Simulation summary

Crystal, Space group, Case, experiment, Theory, Remark, Result
triclinic C16H20N2O2, No. 1, -, -, r2SCAN+rVV10, -, E_hull 133 meV/atom; cohesive energy E_c 4.82 eV/atom; ρ_calc 1.37 g/cm3
monoclinic Cu2CdSiS4, No. 7, lattice fixed to that of Cu2ZnSiS4, "unstrained Cu2CdSiS4 (orthorhombic, Pmn21): band gap = 2.45 eV", HSE06, -, calculated bandgap energy 2.80 eV
monoclinic C18H16O4S2, No. 14, pressurized to 4 GPa, "C18H16O4S2 (P21/c) at ambient pressure: volume = 10.39 Å³/atom (293 K, diffraction)", HSE06+D3, -, mean atomic volume 8.4 A^3/atom
AgMg(110)/Si-terminated Mo3Si(110) stack, -, -, -, r2SCAN+rVV10, -, reversible work per unit area to separate the interface into two free surfaces 2.19 J m⁻²; work of adhesion (capped at twice the metal surface energy) 2.18 J m⁻²; contact angle 0 deg; metal–substrate distance 1.87 angstrom
orthorhombic Ag3PbF6, No. 65, -, -, r2SCAN, -, E_f -1.60 eV/atom
monoclinic CsRbMnBr4, No. 11, -, -, r2SCAN+U+rVV10, -, "electron effective mass m_n* (density of states) 0.43 m₀; effective DOS N_c (T = 300 K) 7.1e+18 cm^-3; energy separation to the next conduction band of the same spin 0.21 eV; hole effective mass 1.4 m₀; m*_DOS,h 4.2 m₀; N_v at 300 K 2.1e+20 cm^-3"
rhombohedral RbScTe2, No. 166, -, -, PET-MAD-S 1.6 (machine-learned potential), -, softest optical mode frequency at q = 0 (negative if unstable) 71.70 1/cm; average lattice thermal conductivity at 300 K 3.263 W/m-K; lattice contribution to the thermal conductivity normal to the c axis at 300 K 3.460 W/m-K; lattice thermal conductivity in the c direction at 300 K 2.868 W/m-K; directionally averaged lattice thermal conductivity at 300 K without isotope scattering 3.315 W/m-K
Nb3CSb, Cmcm, -, -, r2SCAN, -, average Bader charge of Nb 1.03 e; average Bader charge of C -1.91 e; average Bader charge of Sb -1.19 e
MnSb2O6, P321, -, "ordered moment = 4.6 μB (trigonal chiral P321, for Mn, 2.6 K, neutron powder diffraction), saturation moment per atom = 0.5444 μB (trigonal chiral layered, powder, in a saturating field, 2.4 K, pulsed-field magnetisation)", HSE06, -, maximum local moment m_max 4.24 μB; saturation magnetization 0.00 T; FM stabilisation energy against the most favourable competing order -4 meV per magnetic atom
RaBiPtO6, P312, -, -, r2SCAN, -, average Bader volume of Ra 30.6 Å3; average Bader volume of Bi 13.7 Å3; average Bader volume of Pt 11.9 Å3; average Bader volume of O 16.0 Å3
cubic BiNi2O4, No. 227, -, -, r2SCAN+U, -, bulk modulus B 158 GPa
trigonal MoSiGe, No. 153, pressurized to 3 GPa, -, HISS, -, calculated bandgap energy 0.63 eV
CeCu2Al3, P6/mmm, -, -, r2SCAN, -, minimum copper–aluminum bond distance d_min 2.57 angstrom; minimum cerium–copper bond distance d_min 3.12 angstrom
tetragonal NpCl4, No. 141, -, density = 4.92 g/cm³, r2SCAN+U, -, E_hull 7 meV/atom; ρ_calc 4.77 g/cm3
monoclinic MnPtCl6, No. 5, -, -, r2SCAN+U+rVV10, -, site-projected magnetic moment of Mn 4.47 μB
rhombohedral ordered ZnS0.75Te0.25, No. 160, "ε_[0001] = -3%, uniaxial", -, LDA, -, mean atomic volume 20.3 A^3/atom
hexagonal BaPtZn, No. 187, -, -, r2SCAN, -, room-temperature resistivity 18.5 uOhm cm
trigonal TlCaInCl6, No. 163, -, -, r2SCAN+rVV10, -, calculated bandgap energy 3.59 eV
tetragonal Ba2Cr3As2O2, No. 139, -, -, r2SCAN, -, electric field gradient V_zz at Ba -7.88 ×10²¹ V/m²; barium electric field gradient (EFG) asymmetry parameter 0.01; magnitude of the Ba quadrupole coupling constant 45.0 MHz; highest zero-field quadrupole resonance frequency of the Ba nuclei 22.5 MHz; electric field gradient V_zz at As 2.22 ×10²¹ V/m²; arsenic electric field gradient (EFG) asymmetry parameter 0.01
green phase BaGd2CuO5, -, -, "a = 12.321, b = 5.724, c = 7.226 Å (diffraction, on the paper's own axes)", r2SCAN+rVV10, -, cell parameter a 12.240 angstrom; unit-cell parameter b 5.703 angstrom; c-axis length 7.193 angstrom
orthorhombic Y3HfN4, No. 65, -, -, PET-OMat-S (machine-learned potential), -, bulk modulus B 180 GPa
monoclinic Cu2Sb2Se5, No. 12, -, -, r2SCAN+rVV10, -, average Bader charge of Cu 0.47 e; average Bader charge of Sb 0.92 e; average Bader charge of Se -0.56 e
orthorhombic LaY2TaO7, No. 63, -, -, r2SCAN, -, mean atomic volume 13.8 A^3/atom
rhombohedral Ir2Pd3, No. 166, -, -, r2SCAN, -, E_f 0.03 eV/atom
hexagonal BaMgOS, No. 186, -, -, PBEsol, -, softest optical mode frequency at q = 0 (negative if unstable) 52.12 1/cm; average ε_∞ 4.173; n_∞ (orientational average) 2.043; signed birefringence (n_ε − n_ω) -0.097
trigonal ordered Zr0.5Ti1.5NS, No. 156, -, -, LDA, -, "near-Fermi-level density of states (DOS, window half-width ≈ 0.2 eV) 0.402 states/eV per atom"
cubic LiBa2O6Br, No. 225, -, -, PBEsol, doubtful, static relative permittivity 24.0
orthorhombic GeS, No. 62, negative charge carriers (e⁻), -, r2SCAN with spin–orbit coupling, -, Seebeck coefficient S at T = 900 K and doping concentration 1e+18 cm⁻³ -700 uV/K; Seebeck coefficient S at T = 900 K and doping concentration 1e+19 cm⁻³ -504 uV/K; Seebeck coefficient S at T = 900 K and doping concentration 1e+20 cm⁻³ -309 uV/K; Seebeck coefficient S at T = 900 K and doping concentration 1e+21 cm⁻³ -131 uV/K
monoclinic LaHS2, No. 11, "neutral vacancy on the S sublattice (VS) (next to 4 La), 32-atom host supercell", -, r2SCAN, -, average outward relaxation of the first-neighbor shell around the defect 0.097 angstrom; greatest distance moved by any host atom 0.113 angstrom
rhombohedral Na3LaCl6, No. 148, -, -, mBEEF, -, calculated minimum direct energy gap 4.792 eV
rhombohedral ZrTiCN, No. 160, -, -, r2SCAN, -, interband contribution to ε_2 at 0.5 eV 14; interband contribution to ε_2 at 0.75 eV 4.1; interband contribution to ε_2 at 1 eV 4.9; interband contribution to ε_2 at 1.25 eV 4.6; interband contribution to ε_2 at 1.5 eV 4.0; interband contribution to ε_2 at 2 eV 3.8
alpha-MnMoO4-type CrVO4, No. 12, for T = 600 K, -, r2SCAN+U, -, third- to second-order force ratio F_3/F_2 in percent at classical thermal displacements 19; four-phonon percentage of the total scattering rate of heat-carrying phonons 17; tunnelling contribution as a percentage of thermal conductivity 17